Computed values

Q: What does r²SCAN give for LaO$_{4}$Ta in Cmc2$_{1}$ (-3% (100) biaxial strain)?
A: The theoretical smallest direct gap is 3.577 eV.

Task: estimate the B3PW91 result for PbSSeSn in R3m (-3% biaxial strain parallel to (0001), zero out-of-plane strain).
Answer: theoretical smallest direct gap 0.453 eV

Task: estimate the r²SCAN result for AsLiO$_{4}$Zn in I$\bar{4}$.
Answer: theoretical smallest direct gap 4.184 eV

Task: estimate the HSE result for NaLiZnO2 in P3m1 (-3.6% uniaxial strain along [0001], other dimensions held).
Answer: theoretical smallest direct gap 3.532 eV, hole eff. mass (directional harmonic avg.) 1.114 m0, elastic strain energy 6.488 meV per atom and longitudinal stress in uniaxial tension (+) or compression (−) -5.098 GPa

Q: What does DFT-LDA give for Cd$_{4}$HgS$_{3}$Se$_{2}$ in Imm2?
A: The theoretical smallest direct gap is 0.493 eV.

Task: estimate the GW (G₀W₀@r2SCAN) result for BiCsKMg$_{2}$Sb in Aem2 (in the unit cell of RbKMg$_{2}$BiSb).
Answer: theoretical smallest direct gap 1.702 eV

Q: What does DD-r2SCANH give for AuBrS$_{2}$ in C222$_{1}$?
A: The theoretical smallest direct gap is 1.798 eV.

Q: What does DFT-LDA give for Se$_{2}$Sr in Pnnm?
A: The theoretical smallest direct gap is 1.492 eV.

Task: estimate the HSE result for AlB3As4 in R3m (at 4 GPa).
Answer: theoretical smallest direct gap 1.681 eV

Task: estimate the HSEsol result for alpha-PbO2-type O$_{2}$Sn in Pbcn (uniaxial [001] strain of +1.2%).
Answer: theoretical smallest direct gap 3.009 eV and median of the energy distribution of optical transitions 10.76 eV
Experimentally, O2Sn (Pbcn) has a band gap of 3.74 eV (film, optical transmission).

Task: estimate the HSE result for BrCa$_{4}$IP$_{2}$ in R$\bar{3}$m.
Answer: theoretical smallest direct gap 2.738 eV

Task: estimate the GGA-PBEsol result for Ga$_{2}$N$_{5}$Sc$_{3}$ in C2/m.
Answer: theoretical smallest direct gap 1.448 eV

Task: estimate the optB88-vdW result for CHgN$_{2}$ in P2$_{1}$/c (uniaxial strain ∥ [001]: +2.4%, transverse dimensions constant).
Answer: theoretical smallest direct gap 2.202 eV

Task: estimate the evGW0@r2SCAN result for YScAl2N4 in P2/m (+2.4% biaxial strain in the (001) plane).
Answer: theoretical smallest direct gap 1.933 eV

Task: estimate the LAK result for CrO$_{4}$Sr in I4$_{1}$/amd (in the unit cell of CaCrO$_{4}$).
Answer: theoretical smallest direct gap 2.610 eV

Task: estimate the HSE result for KLa$_{2}$NbO$_{6}$ in C2/m (+2% biaxial strain parallel to (001), zero out-of-plane strain).
Answer: theoretical smallest direct gap 5.320 eV, elastic strain energy 8.832 meV per atom and mean in-plane stress σ$_{∥}$ (positive = tensile) 4.212 GPa

Task: estimate the PBEsol+D3(BJ) result for a sheet of 2H-S$_{2}$Sn in P$\bar{3}$m1 (thickness 1 layer).
Answer: theoretical smallest direct gap 1.818 eV
Measurements on bulk S2Sn (P-3m1) find a smallest direct gap of 2.88 eV (optical measurement).

Q: What does HSE give for Al$_{5}$PSb$_{4}$ in R3m (under 1.5 GPa pressure)?
A: The theoretical smallest direct gap is 0.970 eV.

Task: estimate the B1WC result for PbTi3O7 in P21/m (-3% uniaxial strain along [010]).
Answer: theoretical smallest direct gap 3.522 eV

Task: estimate the HSE result for MgSe$_{3}$Si in R$\bar{3}$.
Answer: theoretical smallest direct gap 1.836 eV

Q: What does r2SCAN0 give for LiScSe2 in P-3m1?
A: The theoretical smallest direct gap is 3.969 eV.

Q: What does GGA-PBEsol give for Be$_{2}$Se$_{3}$Zn in Cc?
A: The theoretical smallest direct gap is 2.785 eV.

Q: What does optB88-vdW give for Br$_{6}$In$_{2}$RbY in R3 (+1.6% biaxial strain parallel to (10$\bar{1}$0), zero out-of-plane strain)?
A: The theoretical smallest direct gap is 3.432 eV.

Q: What does PBE0 give for Ca$_{2}$Hf$_{2}$O$_{3}$S$_{3}$ in Fmm2?
A: The theoretical smallest direct gap is 3.312 eV.

Q: What does optPBE-vdW give for PdO2 in R-3m?
A: The theoretical smallest direct gap is 1.404 eV.

Q: What does r2SCAN50 give for Bi$_{2}$O$_{6}$Te in Cmce?
A: The theoretical smallest direct gap is 5.766 eV.

Q: What does GLLB-SC give for AsSbSe$_{4}$ in P$\bar{1}$?
A: The theoretical smallest direct gap is 1.807 eV.

Q: What does DD-PBE0 give for HgPS2Se in #12 (fixed ZnPSeS2 cell)?
A: The theoretical smallest direct gap is 2.022 eV.

Q: What does GGA-PBEsol give for CaNb$_{2}$S$_{6}$ in C2/m (uniaxial [100] strain of -2%)?
A: The theoretical smallest direct gap is 0.901 eV.

Q: What does LDA (VWN) give for RbIrS2 in P-3m1?
A: The theoretical smallest direct gap is 1.225 eV.

Task: estimate the MS-B86bl result for Pb$_{4}$S$_{3}$Se$_{2}$Zn in R3m (in the unit cell of Pb$_{4}$CdS$_{3}$Se$_{2}$).
Answer: theoretical smallest direct gap 0.905 eV

Q: What does HSE give for NaH in R3m?
A: The theoretical smallest direct gap is 4.575 eV.